Calculated properties

At the r2SCAN level, MgRhPt2 [Cmmm] shows an ε_2^inter(3 eV) of 9.7 and an ε_2^inter(5 eV) of 5.5.

At the r2SCAN level, tetragonal Ti2WIn [P4/mmm] shows a reflectance at 450 nm of 51 %, a reflectance at 550 nm of 53 %, a reflectance at 633 nm of 52 % and a reflectance at 650 nm of 52 %.

According to PBEsol, tetragonal chromium nitride (CrN) [I4/mmm] has a net magnetization of 0.00 μ_B/atom.

At the r2SCAN+rVV10 with HSE06 band edges level, Cu(111) on Si2N2O(110) (sinoite structure) shows an E_c − E_F at the interface of 4.17 eV.

At the r2SCAN level, hexagonal YCuAl [P-62m] shows a pressure coefficient dω/dp of the highest optical phonon of 5.2 cm-1/GPa, a Grüneisen parameter of the highest-frequency mode of 1.61, a minimum mode Grüneisen parameter for frequencies at or above 50 cm-1 of 1.2 and a K_0 of 88 GPa.

At the r2SCAN level, SrCa3Ni [Pm-3m] shows a heat of formation of -0.01 eV per atom.

According to r2SCAN, Y4Co2Zn3 [P2/m] has an average volume of yttrium atoms by Bader partitioning of 17.1 Å^3, an average volume of cobalt atoms by Bader partitioning of 19.8 Å^3 and an average volume of zinc atoms by Bader partitioning of 26.0 Å^3.

At the r2SCAN shifted to the HSE06 gap level, Zn2SnGeN4 [Pmn21] shows a refractive index n_a at 589 nm of 2.61, a refractive index for 589 nm light polarised parallel to the b-axis of 2.59 and a refractive index n in the crystallographic c direction at λ = 589 nm of 2.63.

According to LDA, monoclinic Cu2HgSnSe3Te [Cm] (-1.5% (010) biaxial strain, out-of-plane dimension fixed) has an electronic DOS in a window of about ±0.2 eV centered on the Fermi energy of 0.071 states/eV per atom, a strain energy E_s of 4.864 meV/atom and a mean in-plane stress σ_∥ (positive = tensile) of -2.216 GPa.

According to r2SCAN, monoclinic Na6Ge2S7 [C2/c] has a volume of 23.0 Å^3/atom. When it is measured, the volume is 23.06 Å³/atom (diffraction).

According to r2SCAN, tetragonal TiNi2In5 [I4/mmm] has an elastic tensor component C11 of 156 GPa, an elastic tensor component C12 of 64.1 GPa, an elastic tensor component C13 of 68.2 GPa, an elastic tensor component C33 of 141 GPa, an elastic tensor component C44 of 46.7 GPa and an elastic tensor component C66 of 45.9 GPa.

At the r2SCAN level, BaNbSbO6 [P-31c] shows a mean vibrational wavenumber of the Ba sublattice of 86 1/cm, a mean vibrational wavenumber of the Nb sublattice of 240 1/cm, a mean vibrational wavenumber of the Sb sublattice of 229 1/cm and a mean vibrational wavenumber of the O sublattice of 438 1/cm.

At the PBEsol level, the (110) surface of Sn [Pa-3] (4.2 Å film) shows an electronic DOS in a window of about ±0.2 eV centered on the Fermi energy of 0.641 states/eV per atom.

At the LDA level, trigonal NiCu2 [P-3m1] (ε_[11-20] = +2.25%, uniaxial) shows a lowest optical phonon frequency at Γ (imaginary shown as negative) of 108.6 1/cm.

At the TM level, a neutral F-site vacancy (6-fold site) in tetragonal Cs2MoF5 [P4/mmm] (32-atom supercell) (remark: doubtful) shows a total spin moment per cell of 7 μ_B and a largest local magnetic moment (spin contribution) of 2.500 μ_B.

According to r2SCAN, Cu2CdGeSeS3 [Cm] (at 300 K) has a lattice thermal conductivity along the a axis of 4.8 W m⁻¹ K⁻¹, a b-axis lattice thermal conductivity of 4.5 W m⁻¹ K⁻¹ and a phonon thermal conductivity parallel to c of 3.9 W m⁻¹ K⁻¹.